DFT results

We ran DFT (r2SCAN) on BiScF6 (R-3) and found that its volume per atom is 17.6 Å³/atom.
When YOsB2 (Pnma) is calculated with DFT (r2SCAN), the volume per atom is 12.4 Å³/atom.
We ran DFT (r2SCAN) on BaCaAu2P2 (C2/m) and found that its volume per atom is 23.1 Å³/atom.
When KIrP (P4/nmm) is calculated with r²SCAN+rVV10, the volume per atom is 26.7 Å³/atom.
When VRh (P4/mmm) is measured, the volume is 13.58 Å³/atom (diffraction). We ran DFT (PBEsol) on VRh (Cmmm) and found that its volume per atom is 13.2 Å³/atom.
We ran MACE-MPA-0 (machine-learned potential) on FeIr7 (Fm-3m) (remark: not the ground state) and found that its volume per atom is 14.2 Å³/atom.
We ran optB86b-vdW+U on DyZr2N3 (P-3m1) (remark: doubtful: the cell isn't fully relaxed) and found that its volume per atom is 12.8 Å³/atom.
We ran DFT (r2SCAN) on Hf4ZnN2 (Cmcm) and found that its volume per atom is 14.9 Å³/atom.
When SrAg2Te2 (P-3m1) is calculated with hybrid DFT (HSE06), the volume per atom is 29.6 Å³/atom.
When NbMo3S7Se (P3m1) is calculated with rVV10, the volume per atom is 19.2 Å³/atom.
We ran DFT (r2SCAN) on MgNi11 (C2/m) and found that its volume per atom is 10.9 Å³/atom.
We ran DFT (r2SCAN) on Y4C2SeS (P-6m2) and found that its volume per atom is 19.8 Å³/atom.
When Cu2VTe2 (R-3m) is calculated with HSE06+D3, the volume per atom is 19.6 Å³/atom.
When TaNbN2 (Imm2) ((001) biaxial strain, ε = -1%) is calculated with PET-OMAD-S+D3(BJ) (machine-learned potential), the volume per atom is 10.3 Å³/atom.
We ran DFT (r2SCAN) on Y2W4Zn3C3 (C2/c) and found that its volume per atom is 14.6 Å³/atom.
We ran DFT (r2SCAN) on Sc3Pt2Al (Immm) and found that its volume per atom is 18.9 Å³/atom.
When SnGe (Cm) is calculated with hybrid DFT (HSE06), the volume per atom is 28.7 Å³/atom.
We ran r²SCAN+rVV10 on In4P2Te3 (Imm2) and found that its volume per atom is 31.0 Å³/atom.
We ran HSEsol on La3PSeS (C2) and found that its volume per atom is 26.3 Å³/atom.
When MgHgGe2P4 (I-4) (+1.2% strain applied along the [001] axis) is calculated with DFT (r2SCAN), the volume per atom is 22.2 Å³/atom.
When a random alloy of Ba1.786Sr0.214In2O5 (Ima2) is calculated with DFT (r2SCAN), the volume per atom is 16.9 Å³/atom.
As measured, Mn3V2Si3O12 (Ia-3d) has a volume of 10.35 Å³/atom (diffraction). We ran r²SCAN+U on Mn3V2Si3O12 (P-1) and found that its volume per atom is 10.4 Å³/atom.
When W4S9 (R3m) is calculated with r²SCAN+D4, the volume per atom is 21.1 Å³/atom.
When Ti2NbFe3 (P4/mmm) is calculated with DFT (r2SCAN), the volume per atom is 13.9 Å³/atom.